diamond-cubic Ge (Fd-3m): theory against experiment

Entropy at 300 K. Calculations give 31.88 J/(K mol Ge) with LDA, 32.95 J/(K mol Ge) with PET-OMAD-S (machine-learned potential), 32.41 J/(K mol Ge) with GGA-PBEsol, 33.06 J/(K mol Ge) with GGA-PBE and 31.2 J/(K mol Ge) with r²SCAN. In the lab it is 31.09 J/(mol K) (standard entropy, 298.15 K, evaluated compilation), 7.432 cal/(mol K) (standard entropy, diamond cubic, 298.15 K), 31 J/(mol K) (standard entropy, cubic) and 7.45 cal/(mol K) (standard entropy, 298 K).

Lattice thermal conductivity at 300 K. Calculations give 61.45 W/(m K) with r²SCAN, 47.52 W/(m K) with PET-MAD-S 1.6 (machine-learned potential), 62.39 W/(m K) with Boltzmann equation in r2SCAN, 41.63 W/(m K) with PET-OMAD-S (machine-learned potential), 51.49 W/(m K) with GGA-PBEsol and 48.75 W/(m K) with PET-OMat-S (machine-learned potential). In the lab it is 60 W/(m K) (thermal conductivity, bulk), 58.6 W/(m K) (thermal conductivity, diamond cubic, 298 K) and 58 W/(m K) (thermal conductivity, 300 K).

Electron mobility at 300 K. Calculations give 3280 cm²/(V s) with PBEsol on HSE06 bands + SOC. Measurements give 3900 cm²/(V s) (cubic, 300 K), 3800 cm²/(V s) (298 K, approximate) and 4000 cm²/(V s).